DFT results

TlNpVO6 (space group C2, #5) by r²SCAN → saturation magnetization 0.071 T
Cu2NiGeO4 (space group Fmm2, #42) by r2SCAN+U → saturation magnetization 0.26 T, spin polarization at E_F -84 %
MFM-300(V(IV)) (C16H6O10V2) by r2SCAN+rVV10 → saturation magnetization 0.035 T
SrCe2O4 (space group Pnma, #62) by r2SCAN+U → saturation magnetization 0.20 T
L10 CoPt by r²SCAN → saturation magnetization 1.07 T, spin polarization at E_F -59 % [observed: net moment = 1.2 μB/atom]
ScHfZr4Si4 (space group P4/m, #83) by r²SCAN → saturation magnetization 0.074 T, spin polarization at E_F 12 %
NiPd6Pt2 (space group C2/m, #12) by r²SCAN → saturation magnetization 0.30 T, spin polarization at E_F -39 %
Ti5Mn4Ga (space group P4/mmm, #123) by r²SCAN → saturation magnetization 0.19 T, spin polarization at E_F -56 %